Simulation summary

At the DFT-r2SCAN level, MgBe2Te3 [#9] shows a κ_L along a at 300 K (BTE, r2SCAN) of 15.81 W/m-K, a lattice thermal cond. κ_latt ∥ b (T = 300 K, r2SCAN, Boltzmann eq.) of 14.65 W/m-K, a c-axis lattice thermal conductivity at 300 K from the Boltzmann transport equation with r2SCAN of 15.47 W/m-K, a MFP below which phonons contribute 50% of κ_lat at 300 K (r²SCAN, BTE) of 132.4 nm, an isotope-pure κ_ph at T = 300 K, averaged over directions (BTE, r2SCAN) of 17.28 W/m-K and a 4-phonon to total scattering rate ratio for heat-carrying modes (phonon BTE, r2SCAN, 300 K) of 9.5 %.
At the DFT-r2SCAN level, Hf4Fe2In5 [#10] shows an elastic modulus c46 of 1.9 GPa.
At the DFT-r2SCAN level, diamond-cubic Ge [Fd-3m] shows an average volume per atom of 22.8 Å^3/atom. In the lab, it shows a volume of 22.63 Å³/atom (diffraction).
At the DFT-HSE06 level, Cd2HgS2Te [#156] shows a computed energy band gap of 0.31 eV.